DFT results

Within DFT-r2SCAN, Cu<sub>3</sub>Al co-doped with Ni (2 of 18 Cu sites) and Pb (1 of 6 Al sites) (remark: it fails the test of stability) is found to have a ΔV/V on formation from the elements of -5.48 %, an enthalpy of formation from the elements of -0.1382 eV/atom and a formation energy relative to competing phases of 0.0755 eV/atom. La<sub>2</sub>ZnFeO<sub>6</sub> (R-3) was studied in r2SCAN+U, where its heat capacity at constant volume (50 K) equals 42 J/(mol K), its heat capacity at constant volume (100 K) equals 101 J/(mol K), its heat capacity at constant volume (200 K) equals 177 J/(mol K), its heat capacity at constant volume (298 K) equals 209 J/(mol K), its heat capacity at constant volume (600 K) equals 238 J/(mol K) and its heat capacity at constant volume (1000 K) equals 245 J/(mol K). Within DFT-r2SCAN, Sc<sub>2</sub>Sb (I4/mmm) is found to have an energy above the ground-state hull of 33 meV per atom, a cohesive energy of the solid of 4.40 eV/atom, a total DOS at the Fermi energy of 0.87 per eV per atom, a bare Sommerfeld coefficient of 6.15 mJ/(mol K²), a ρ of 5.00 g/cm3 and a spin-orbit-corrected formation energy per atom of -0.865 eV/atom. Within DFT-r2SCAN, SrAuSn<sub>2</sub> (Cmcm) is found to have an energy above the ground-state hull of 10 meV per atom, a cohesive energy of the solid of 3.54 eV/atom, a total DOS at the Fermi energy of 0.32 per eV per atom, a bare Sommerfeld coefficient of 3.00 mJ/(mol K²), a ρ of 7.84 g/cm3 and a spin-orbit-corrected formation energy per atom of -0.611 eV/atom. SrBi<sub>2</sub>O<sub>6</sub> (P-31m) was studied in DFT-r2SCAN, where its V(300 K) equals 16.19 Å^3/atom, its ρ(300 K) equals 6.85 g/cm3, its B<sub>static</sub> equals 73 GPa, its bulk modulus of elasticity at 0 K equals 72 GPa, its bulk modulus of elasticity at 300 K equals 70 GPa and its Cp at 300 K equals 180.9 J/(mol K). Experiment gives SrBi2O6 (P-31m) a volume of 15.77 Å³/atom (diffraction). Within DFT-r2SCAN, Sr<sub>2</sub>Rh<sub>3</sub>As<sub>4</sub> (P4mm) is found to have an energy above the ground-state hull of 55 meV per atom, a cohesive energy of the solid of 4.35 eV/atom, a total DOS at the Fermi energy of 0.45 per eV per atom, a bare Sommerfeld coefficient of 9.45 mJ/(mol K²) and a ρ of 7.11 g/cm3. Within DFT-r2SCAN, Sc<sub>4</sub>Mg<sub>5</sub>Zr<sub>4</sub> (I4/m) is found to have an energy above the ground-state hull of 67 meV per atom, a cohesive energy of the solid of 3.63 eV/atom, a total DOS at the Fermi energy of 0.86 per eV per atom, a bare Sommerfeld coefficient of 26.3 mJ/(mol K²) and a ρ of 3.62 g/cm3. Within DFT-r2SCAN, YCo2Sb2 (P4/nmm) is found to have an energy above the ground-state hull of 207 meV per atom, a cohesive energy of the solid of 4.12 eV/atom, a total DOS at the Fermi energy of 0.52 per eV per atom, a bare Sommerfeld coefficient of 6.10 mJ/(mol K²), a ρ of 7.97 g/cm3 and a spin-orbit-corrected formation energy per atom of -0.388 eV/atom. CaY2Pd4Ga2 (C2/m) was studied in DFT-r2SCAN, where its energy above the ground-state hull equals 57 meV per atom, its cohesive energy of the solid equals 4.44 eV/atom, its total DOS at the Fermi energy equals 0.51 per eV per atom, its bare Sommerfeld coefficient equals 10.80 mJ/(mol K²) and its ρ equals 7.02 g/cm3. Ba<sub>2</sub>Zn(PO<sub>4</sub>)<sub>2</sub> (C2/m) was studied in r2SCAN, harmonic, at constant volume, where its r²SCAN-calculated harmonic lattice heat capacity C<sub>v</sub> at 298 K equals 229 J/(mol K). Y3InC (Pm-3m) was studied in PET-OMAD-S (machine-learned potential), where its lowest q = 0 optical phonon frequency ν<sub>opt</sub> (minus sign if imaginary) equals 102.8 cm^-1, its direction-averaged CLTE at 300 K equals 6.742 ppm/K, its heat-capacity-weighted average of the mode Grüneisen parameters at 300 K equals 0.958, its isobaric heat capacity at 300 K equals 115.50 J/(mol K) and its entropy at 298.15 K equals 173.65 J/(mol K). TaNbW2Co12 (Fmm2) was studied in PBEsol+DMFT, where its linear specific heat coefficient γ equals 90.94 mJ/(mol K²). La<sub>2</sub>IrPtZn (P4/nmm) was studied in DFT-r2SCAN, where its energy above the ground-state hull equals 68 meV per atom, its cohesive energy of the solid equals 5.28 eV/atom, its total DOS at the Fermi energy equals 0.44 per eV per atom, its bare Sommerfeld coefficient equals 5.20 mJ/(mol K²), its ρ equals 10.17 g/cm3 and its spin-orbit-corrected formation energy per atom equals -0.811 eV/atom. Within DFT-r2SCAN, Sr2MgAu2Zn (Ibam) is found to have an energy above the ground-state hull of 30 meV per atom, a cohesive energy of the solid of 2.87 eV/atom, a total DOS at the Fermi energy of 0.61 per eV per atom, a bare Sommerfeld coefficient of 8.70 mJ/(mol K²), a ρ of 7.14 g/cm3 and a spin-orbit-corrected formation energy per atom of -0.610 eV/atom. FePd<sub>12</sub>Sb<sub>3</sub> (P4/mmm) was studied in DFT-r2SCAN, where its energy above the ground-state hull equals 46 meV per atom, its cohesive energy of the solid equals 4.16 eV/atom, its total DOS at the Fermi energy equals 0.45 per eV per atom, its bare Sommerfeld coefficient equals 16.8 mJ/(mol K²), its ρ equals 11.16 g/cm3 and its spin-orbit-corrected formation energy per atom equals -0.308 eV/atom. LiHoMgWN<sub>4</sub> (Pc) was studied in r2SCAN, harmonic, at constant volume, where its r²SCAN-calculated harmonic lattice heat capacity C<sub>v</sub> at 298 K equals 145.6 J/(mol K).